Computed values

formula; symmetry; case; theory; calculated energy gap [eV]; experiment
Cs2TlBr5; Pnma; -; HSE06; 2.06; -
trigonal antimony triiodide; -; on the r2SCAN+rVV10 structure; HSE06; 2.60; band gap 2.3 eV
Ba2Pd6AgSi; C2/m; -; r2SCAN; 0.00; -
Cs2NaGa3F12; R-3m; -; HSE06; 8.03; -
Rb3U2O7; Cmcm; -; HSE06; 2.85; -
Sr2IrZn; Amm2; -; PBEsol; 0.00; -
AlRhO4; I4_1md; -; HSE06; 0.86; -
indium monosulfide; Pnnm; -0.5% biaxial strain in the (100) plane; N12; 1.76; unstrained InS (orthorhombic, Pnnm): band gap 1.9 eV
Cu2CdSnTe3.6Se0.4; I-42m; random solid solution; HSE06; 0.67; -
Sn2OF2; P21/m; -; HSE06; 2.11; -
RbK2Cu2Cl6; C2/m; -; HSE06; 0.00; -
EuRuB; P4/nmm; -; r2SCAN+rVV10; 0.00; -
ZnCu2Cl4; I-42m; at 16 GPa; HSE12s; 3.83; -
(100)-oriented LaIr2SnSb surface; P4/nmm; 8.8 Å film; HSE06; 0.00; -
ScGeIO6; P312; -; HISS; 3.55; -
AlB2-type NbB2; P6/mmm; -; HISS+SOC; 0.00; band gap 0 eV (AlB2 type, a metal, no gap)
FeSi4P4; P1; -; HSE06; 1.87; band gap 1.18 eV (powder, diffuse reflectance)
Sr2SeCl2; R-3m; -; HSE06; 4.44; -
HfZrCo2As2; P-4m2; -; HSE06; 1.88; -
rubidium dichromate; C2/c; -; HSE06; 4.32; -
Ni5Co2Sn; I4/mmm; at 10 GPa; PBEsol; 0.00; -
iron(III) antimonate; Cmmm; -; HSE06; 3.23; -
Al2SnSi3O11; P1; -; r2SCAN+rVV10; 2.99; -
CdIn2S4; I-42m; +4.5% shear strain between [001] and [100]; PBE0+SOC; 2.96; unstrained CdIn2S4 (thiospinel, Fd-3m): band gap 2.3 eV (powder, UV-vis/NIR diffuse reflectance)